Computed values

At the first-order quasi-harmonic phonons in HSE06 (with r2SCAN's k-mesh correction) level, zinc blende MgS shows a coefficient of linear thermal expansion α_L at 300 K, averaged over directions (HSE06 hybrid functional) of 5.5 ppm/K, an average linear CTE (300–1000 K, HSE06) of 6.6 ppm/K, a thermodynamic Grüneisen parameter at 300 K calculated with the HSE06 hybrid functional of 0.60, a (∂P/∂T)_V at 300 K (HSE06) of 0.96 MPa/K, a K_R (300 K, HSE06) of 57.9 GPa and a HSE06 isobaric heat capacity at 300 K of 44.0 J/(mol K). In the lab, MgS (Fm-3m) shows a bulk modulus of 78.9 GPa (powder, high-pressure equation of state) and a heat capacity of 45.6 J/(mol K) (298.15 K, evaluated compilation). In the lab, MgS (cubic, Fm-3m) shows a linear thermal expansion coefficient of 14.6 10⁻⁶/K.

According to DFT (r2SCAN), UFe2Ge2 (I4/mmm) has a heat capacity at constant volume (50 K) of 42.0 J/(mol K), a heat capacity at constant volume (100 K) of 81.0 J/(mol K), a heat capacity at constant volume (200 K) of 110.0 J/(mol K), a heat capacity at constant volume (298 K) of 117.5 J/(mol K), a heat capacity at constant volume (600 K) of 123.0 J/(mol K) and a heat capacity at constant volume (1000 K) of 124.0 J/(mol K).

At the PBEsol+DMFT level, VW2S6 (Cm) (on the lattice of TaW2S6) shows a coefficient of the T-linear term in the electronic heat capacity of 11.655 mJ/(mol K²).

According to PBEsol+DMFT, Ni3In2Sn (P6/mmm) has a coefficient of the T-linear term in the electronic heat capacity of 11.268 mJ/(mol K²).